Computed values

We ran r2SCAN on Cs$_2$U$_2$O$_7$ (C2/m, no. 12) (temperature: 300) and found that its maximum directional lattice thermal conductivity at 300 K from the Boltzmann transport equation with r2SCAN is 1.90 W m⁻¹ K⁻¹, its lowest directional κ$_L$ at 300 K (r2SCAN, phonon BTE) is 0.75 W m⁻¹ K⁻¹, its ratio of κ$_L$ in the most conductive direction to that in the least conductive at 300 K (Boltzmann transport, r²SCAN) is 2.52, its κ$_L$ (avg., isotopically pure, 300 K, r2SCAN-BTE) is 1.46 W m⁻¹ K⁻¹, its mean relative phonon linewidth at 300 K (r2SCAN) is 4.5 % and its r2SCAN coherence fraction κ$_C$/(κ$_P$ + κ$_C$) at 300 K is 19 %.
When AuBi2 (Pa-3) is calculated with PBEsol with the coupling to phonons, the γ is 5.93 mJ/(mol K²).
We ran r2SCAN+U+rVV10 on FeF$_2$ (C2/m, no. 12) and found that its ρ$_{calc}$ is 4.24 g/cm3 and its energy relative to competing phases is 42 meV per atom. In the lab, FeF2 (rutile, P42/mnm) shows a density of 4.28 g/cm³.
We ran PBE+D3(BJ) on antifluorite Na$_2$Se (+3% equibiaxial strain in (001)) and found that its volume per atom is 26.7 Å³/atom. When unstrained Na2Se (Fm-3m) is measured, the volume is 26.31 Å³/atom (diffraction).